compound  space group  case  method  remark  calculated band gap Eg [eV]  measured
Ba2GaSe3  C2/c, #15  -  r2SCAN  -  2.1  -
C3H5N7O7  Pc, #7  -  HSE06  -  3.6  -
CdP2  I4122  -  HSE06  -  1.4  CdP2 (P43212): band gap 2.06 eV (single crystal, 300 K)
RbAgBr2  R-3m, #166  -  PBEsol  -  2.0  -
NdTiTe3  Cmcm, #63  -  HSE06+D3  4f levels left out  0.6  -
Pt2Al  P63/mmc  -  optB88-vdW  -  0.0  -
Mg2GaPN4  Pmn21, #31  -1.6% biaxial strain in the (001) plane  r2SCAN+D3(BJ)  -  3.4  -
ordered K0.5Na0.5MgSi2O5F  C2/m, #12  -  PBEsol  -  5.3  -
CaZn2Sb2  P-3m1, #164  -  GW (G₀W₀@HSE06)  -  0.7  band gap 0.26 eV (polycrystal, thermal gap from the Seebeck maximum)
MnCoIn  I4mm  -  HSE06  -  0.0  -
Hg2VO3  P-1, #2  -  DD-r2SCANH with spin-orbit coupling  -  1.1  -
Nb5S2  I4/mmm, #139  -  HSE06+D3(BJ)  -  0.0  -
Ba5Ga6  P-6m2, #187  -  TPSS  -  0.0  -
TaNi7P2  I4/mmm, #139  -  r2SCAN  -  0.0  -
SrGeO3  Pm-3m, #221  -  DD-r2SCANH with spin-orbit coupling  -  3.0  band gap 2.7 eV (cubic perovskite)
Mg2P2Se6  R-3, #148  -  r2SCAN+rVV10  -  2.4  -
cubic CsK2Sb  -  -1% biaxial strain in the (001) plane  DD-RSH-CAM  -  1.7  CsK2Sb (cubic, AlCu2Mn type, Fm-3m): band gap 1.0 eV (p-type)
Ca2Zn12Ga5  R-3m, #166  -  r2SCAN  -  0.0  -
MnTe  Cmc21  +1.2% biaxial strain in the (100) plane  DD-RSH-CAM  -  3.0  unstrained MnTe (P63/mmc): band gap 1.27 eV
PdAuO2  P63/mmc, #194  -  HSE06  -  0.0  -
AgAlS2  P3m1, #156  -  DD-RSH-CAM  -  3.0  AgAlS2 (I-42d): band gap 3.13 eV (single crystal, room-temperature gap)
PaHSe2  R3m, #160  -  HSE06  -  2.0  -
Na2Si4O9  P63/m, #176  -  HSE06  -  6.1  -
RbBeInF4  P21/m, #11  -  HSE06  -  3.3  -